First-principles data

According to r²SCAN, In₇Cu₂La₃ (R-3m, No. 166) has a hull distance of 50 meV atom⁻¹, an E_coh of 3.52 eV per atom, a N(EF) of 0.45 per eV per atom, a bare electronic specific heat coefficient γ of 12.8 mJ/(mol K²) and a crystallographic density Dx of 7.67 g/cm3.

When Ga3Hf5 (P63/mcm) is measured, the formation enthalpy is -360 kJ/mol, or -0.47 eV per atom (by direct synthesis calorimetry). At the r²SCAN level, Ga₃Hf₅ (P6₃/mcm, No. 193) shows a hull distance of 0.0 meV atom⁻¹, an E_coh of 5.55 eV per atom, a N(EF) of 0.67 per eV per atom, a bare electronic specific heat coefficient γ of 12.56 mJ/(mol K²), a crystallographic density Dx of 11.74 g/cm3 and a ΔEf with SOC of -0.513 eV per atom.

At the r²SCAN level, Cu₃NiLa₂ (Pmm2, No. 25) shows a hull distance of 6 meV atom⁻¹, an E_coh of 4.24 eV per atom, a N(EF) of 0.75 per eV per atom, a bare electronic specific heat coefficient γ of 10.68 mJ/(mol K²) and a crystallographic density Dx of 7.21 g/cm3.

According to r2SCAN+rVV10, spinel Cr₂CuTe₄ has a vibrational entropy S_vib at T = 50 K of 33.6 J/(mol K), a vibrational entropy S_vib at T = 100 K of 98.0 J/(mol K), a vibrational entropy S_vib at T = 200 K of 196.7 J/(mol K), a vibrational entropy S_vib at T = 298 K of 261.8 J/(mol K), a vibrational entropy S_vib at T = 600 K of 380.8 J/(mol K) and a vibrational entropy S_vib at T = 1000 K of 469.0 J/(mol K).